Computed values

r2SCAN meta-GGA run on FeGaNi2 (P4/mmm) finished: calculated VBM–CBM gap = 0.00 eV
r2SCAN meta-GGA run on BiCs3F8 (P63mc) finished: calculated VBM–CBM gap = 1.44 eV
HSE06 hybrid DFT run on Cl6PuSr (R-3) finished: calculated VBM–CBM gap = 2.77 eV
HISS run on Ca6Si2SO (C2/m) finished: calculated VBM–CBM gap = 1.33 eV
r2SCAN meta-GGA run on CaAlNbO5 (C2/c) finished: calculated VBM–CBM gap = 3.75 eV
DFT (PBEsol) run on Hf2IrAl5 (C2/m), on the lattice of Ti2IrAl5 finished: calculated VBM–CBM gap = 0.00 eV
HSE06 hybrid DFT run on CaN4Th3 (Pm-3m) finished: calculated VBM–CBM gap = 0.00 eV
HSE06 hybrid DFT run on ScOI (scandium oxyiodide) (I4/m) finished: calculated VBM–CBM gap = 3.04 eV
r2SCAN meta-GGA run on CdCu2GeSTe3 (Cm) finished: calculated VBM–CBM gap = 0.21 eV
HSE06 hybrid DFT run on Al6Co5Ni (P2/m) finished: calculated VBM–CBM gap = 0.00 eV
r2SCAN meta-GGA run on CuMg3S8Sn2 (Imm2) finished: calculated VBM–CBM gap = 0.00 eV
r2SCAN meta-GGA run on La4IrAu (P21/m) finished: calculated VBM–CBM gap = 0.00 eV
HSE06 hybrid DFT run on wurtzite aluminum antimonide (P63mc) finished: calculated VBM–CBM gap = 1.61 eV [experiment: AlSb (F-43m): band gap 1.62 eV (300 K)]
HSE06 hybrid DFT run on Tl3TaSe4 (thallium tantalum selenide) (I-43m) finished: calculated VBM–CBM gap = 2.98 eV
GAM run on As2Ga3P (P3m1) finished: calculated VBM–CBM gap = 0.54 eV
HSE06 hybrid DFT run on wakefieldite (cerium vanadate) finished: calculated VBM–CBM gap = 2.04 eV [experiment: band gap 1.8 eV (powder, diffuse reflectance)]
HSE06 hybrid DFT run on BaNiSc2S4 (Cmcm) finished: calculated VBM–CBM gap = 0.67 eV
CAM-B3LYP run on layered perovskite LaLiO4Ti finished: calculated VBM–CBM gap = 7.19 eV
an optimally tuned hybrid with spin-orbit coupling run on GaO3Rb3 (C2/m) finished: calculated VBM–CBM gap = 5.32 eV
HSE06 hybrid DFT run on AsBiCa2K2 (P4mm) finished: calculated VBM–CBM gap = 1.67 eV
TM run on PtB (platinum monoboride) (Pnma), using the NiB cell parameters finished: calculated VBM–CBM gap = 0.00 eV
HSE06 hybrid DFT run on Be2Nb2O7 (C2/c) finished: calculated VBM–CBM gap = 4.31 eV
DFT (PBEsol) run on Ge2Te3 (R-3m), (11-20) surface, 8.1 Å film finished: calculated VBM–CBM gap = 0.00 eV
HSE06 hybrid DFT run on Be2MgS4Zn (I-4) finished: calculated VBM–CBM gap = 4.14 eV
r2SCAN meta-GGA run on zircon-type lanthanum vanadate, +2.25% biaxial (001) strain at constant perpendicular cell length finished: calculated VBM–CBM gap = 3.42 eV [experiment: unstrained LaVO4 (monoclinic monazite, P21/c): band gap 3.5 eV (powder)]
HSEsol run on Sc2Se3 (Fddd), -1% biaxial strain in the (001) plane finished: calculated VBM–CBM gap = 1.29 eV [experiment: unstrained Sc2Se3 (Fddd): band gap 2.13 eV]
HSE06 hybrid DFT run on AgAsO3 (R-3) finished: calculated VBM–CBM gap = 2.21 eV
GW (G0W0 from r²SCAN) run on Ruddlesden–Popper O10Sr4Ti3 finished: calculated VBM–CBM gap = 3.67 eV [experiment: O10Sr4Ti3 (I4/mmm): band gap 3.39 eV (film, 49.3 nm, in the basal plane, ellipsometry and reflectivity)]
HSE06 hybrid DFT run on AgSbSeTe (P4/mmm) finished: calculated VBM–CBM gap = 0.00 eV
DFT (PBEsol) run on Al8P7As (R3m) finished: calculated VBM–CBM gap = 1.15 eV
HSE06 hybrid DFT run on Cs2B2S7 (C2/c) finished: calculated VBM–CBM gap = 3.86 eV
PBE0-1/3 run on C3SiSn2 (Imm2) finished: calculated VBM–CBM gap = 3.13 eV